Calculated properties

Crystal & Space group & Case & measured & Theory & Remark & Result \\
\hline
PbUO$_{4}$ (lead uranate) & #57 & H at an interstitial site & - & r2SCAN with HSE06 band edges & - & (1+/0) CTL above the VBM 1.75 eV; (1+/0) CTL below the CBM 1.39 eV \\
cooperite (platinum monosulfide) & - & - & volume = 18.36 Å³/atom (diffraction) & AM05 & - & atomic volume 18 Å3/atom \\
Ga$_{2}$CoNb & #123 & -2% [100] uniaxial strain & - & PBEsol+DMFT & - & largest lasting magnetic moment of any d shell in the paramagnetic regime 0.313 Bohr magnetons; maximum instantaneous local moment of a d shell 1.707 Bohr magnetons; quasiparticle mass renormalization 1.512 \\
GaInCu$_{2}$Se$_{4}$ & #82 & - & - & HSE06+SOC & - & intrinsic carrier conc. (T = 600 K) 7.4e+14 cm⁻³; intrinsic carrier conc. (T = 900 K) 4.3e+16 cm⁻³ \\
skutterudite iridium triantimonide & - & mobile electrons & - & r2SCAN+SOC & The undoped crystal's own electrons and holes change the coefficient by 10 μV/K or more up to 10¹⁸ per cm³ at 600 K and up to 10¹⁹ at 900 K, and the second set's often at heavier doping and lower temperature too. Those values, of which some even have their sign reversed, hang on the gap, and on giving electrons and holes the same relaxation time. HSE06 gives these bands a gap of 0.70 eV & S (300 K, doping 1e+18 cm⁻³) -348 μV/K; S (300 K, doping 1e+19 cm⁻³) -172 μV/K; S (300 K, doping 1e+20 cm⁻³) -82 μV/K; S (300 K, doping 1e+21 cm⁻³) -58 μV/K \\
Pb$_{7}$S$_{2}$Se$_{2}$Te$_{3}$ & #12 & - & - & DFT-HSE06 & - & atomic volume 31 Å3/atom \\
CsHSeO$_{4}$ (caesium hydrogen selenate) & #14 & mobile electrons & - & r2SCAN+SOC & - & S (900 K, doping 1e+18 cm⁻³) -572 μV/K; S (900 K, doping 1e+19 cm⁻³) -374 μV/K; S (900 K, doping 1e+20 cm⁻³) -187 μV/K \\
C$_{15}$H$_{11}$ClN$_{4}$ & #2 & - & - & r2SCAN+rVV10 & - & mean Bader atomic volume of carbon 9.8 Å^3; mean Bader atomic volume of hydrogen 6.1 Å^3; mean Bader atomic volume of nitrogen 14.7 Å^3; mean Bader atomic volume of chlorine 27.3 Å^3 \\
Pd$_{6}$Sr$_{2}$Ge & #12 & - & - & DFT-r2SCAN & - & strontium electric field gradient (V$_{zz}$) 1.30 ×10²¹ V/m²; Sr-site field-gradient asymmetry parameter 0.14; magnitude of e²qQ/h at the Sr site 9.60 MHz; highest zero-field quadrupole resonance frequency of the Sr nuclei 1.60 MHz; germanium electric field gradient (V$_{zz}$) -8.54 ×10²¹ V/m²; Ge-site field-gradient asymmetry parameter 0.21 \\
OsCe$_{2}$N$_{3}$ & #71 & - & - & DFT-r2SCAN & - & atomic volume 14 Å3/atom \\
MgGeAs$_{2}$(100) (I-42d) grown on Sc$_{2}$O$_{2}$S(0001) (P6$_{3}$/mmc) & - & - & - & r2SCAN+rVV10 with HSE06 band edges & - & barrier height for holes going from MgGeAs$_{2}$ to Sc$_{2}$O$_{2}$S 1.62 eV; barrier height for electrons going from Sc$_{2}$O$_{2}$S to MgGeAs$_{2}$ -0.11 eV \\
TaNbO2I6 & Cm & - & - & MACE-MPA-0+D3(BJ) (machine-learned potential) & - & largest normal-mode wavenumber at the simulation cell's Brillouin-zone center 324.7 cm-1 \\
NH$_{4}$SbO$_{2}$ & #14 & - & - & r2SCAN+rVV10 & - & calculated bandgap 3.2 eV \\
Hg2GeO4 & Fddd & Hg vacancy & - & r2SCAN+rVV10 with HSE06 band edges & further charges may be stable & number of unpaired electrons in the 0 charge state 0.00; number of unpaired electrons in the -1 charge state 1; number of unpaired electrons in the -2 charge state 0.00 \\
Si$_{3}$N$_{4}$(10-10) (P6$_{3}$/m) grown on TiO$_{2}$(100) (P4$_{2}$/mnm), fit 2 & - & - & - & r2SCAN+rVV10 with HSE06 band edges & - & barrier height for holes going from Si$_{3}$N$_{4}$ to TiO$_{2}$ 1.82 eV; barrier height for electrons going from TiO$_{2}$ to Si$_{3}$N$_{4}$ 4.24 eV \\
Zn$_{2}$P$_{2}$S$_{6}$ (zinc hexathiohypodiphosphate) & #12 & Se incorporated on the S sublattice, Wyckoff position 8j (0.25, 0.33, 0.25), chemical potential limit giving the lowest defect formation energy & - & r2SCAN+rVV10 with HSE06 band edges & further charges may be stable & midgap formation energy 0.07 eV \\
RuMg$_{3}$Y & #11 & - & - & DFT-r2SCAN & elastically unstable & mass density 3.98 g/cm³ \\
PdLaSi$_{2}$ & #63 & - & - & SCAN+rVV10 & - & average DOS within approximately ±0.4 eV of the Fermi level 0.369 states/eV per atom \\
single-layer GaSe contacted by PtTe & - & - & - & r2SCAN+rVV10 & - & ideal work of separation (unrelaxed) 0.266 J m⁻²; height of the monolayer above the substrate surface 3.56 angstrom; contact work function 4.74 eV; vacuum level with the sheet relative to that without it -0.0921 eV \\
Li3CaCrN3 & R-3 & - & - & DFT-r2SCAN & - & lithium electric field gradient (V$_{zz}$) -0.122 ×10²¹ V/m²; Li-site field-gradient asymmetry parameter 0.49; magnitude of e²qQ/h at the Li site 0.118 MHz; highest zero-field quadrupole resonance frequency of the Li nuclei 0.061 MHz; calcium electric field gradient (V$_{zz}$) -1.58 ×10²¹ V/m²; Ca-site field-gradient asymmetry parameter 0.00 \\
NiLa$_{2}$P & #62 & - & - & DFT-PBEsol & without LO-TO splitting & ω$_{max}$(Γ) 283 cm-1 \\
AlPt$_{4}$Pd$_{4}$ & #139 & - & - & DFT-r2SCAN & - & G 61.6 GPa; Young's modulus 169 GPa; ν 0.37; mass density 15.3 g/cm³; bulk modulus 220 GPa; universal elastic anisotropy index 0.95 \\
GaCuBa$_{2}$ & #160 & - & - & r2SCAN+rVV10 & - & copper electric field gradient (V$_{zz}$) 6.24 ×10²¹ V/m²; Cu-site field-gradient asymmetry parameter 0.00; magnitude of e²qQ/h at the Cu site 33.2 MHz; highest zero-field quadrupole resonance frequency of the Cu nuclei 16.6 MHz; gallium electric field gradient (V$_{zz}$) 0.87 ×10²¹ V/m²; Ga-site field-gradient asymmetry parameter 0.00 \\
USc$_{2}$Ag$_{2}$S$_{6}$ & #12 & - & - & DFT-HSE06 & - & calculated lowest direct bandgap 2.50 eV \\
NbIr(101) (P4/mmm)/NaBiO$_{3}$(0001) (R-3) interface & - & - & - & r2SCAN+rVV10 & - & minimum distance across the interface d$_{min}$ 2.05 angstrom; interface dipole 0.75 eV \\
Cl1 Cs2 I5 Ta1 & I4mm, no. 107 & - & - & r2SCAN+rVV10 & - & energy separation to the next valence band of the same spin 1.08 eV \\
CoAg$_{2}$I$_{4}$ & #121 & - & - & r2SCAN+U+rVV10 & - & silver electric field gradient (V$_{zz}$) -0.79 ×10²¹ V/m²; Ag-site field-gradient asymmetry parameter 0.00; cobalt electric field gradient (V$_{zz}$) 2.00 ×10²¹ V/m²; Co-site field-gradient asymmetry parameter 0.00; magnitude of e²qQ/h at the Co site 20.3 MHz; highest zero-field quadrupole resonance frequency of the Co nuclei 4.35 MHz \\
AlNbO$_{4}$ (aluminium niobate) & #12 & - & - & DFT-r2SCAN & - & energy separation ΔE to the next valence band 0.09 eV \\
Ga$_{2}$ZnIr$_{2}$TiLi$_{2}$ & #115 & - & - & DFT-r2SCAN & - & Zn-site field-gradient asymmetry parameter 0.00; magnitude of e²qQ/h at the Zn site 4.33 MHz; highest zero-field quadrupole resonance frequency of the Zn nuclei 1.30 MHz \\
SnPt$_{5}$Pd$_{6}$ & #65 & - & - & DFT-r2SCAN & - & density of states at the Fermi energy 1.04 per eV per atom \\
hcp Ru & P63/mmc & - & - & PBEsol+DMFT & - & largest lasting magnetic moment of any d shell in the paramagnetic regime 0.092 Bohr magnetons; maximum instantaneous local moment of a d shell 1.585 Bohr magnetons; quasiparticle mass renormalization 1.185 \\
PtPd$_{3}$Ca$_{3}$ & #63 & - & - & DFT-r2SCAN & - & absorption cross section per particle volume (C$_{abs}$/V) for a small sphere immersed in water, 400 to 700 nm 21 μm²/μm³; absorption cross section per particle volume (C$_{abs}$/V) for a small sphere immersed in water, 700 to 1350 nm 7.3 μm²/μm³ \\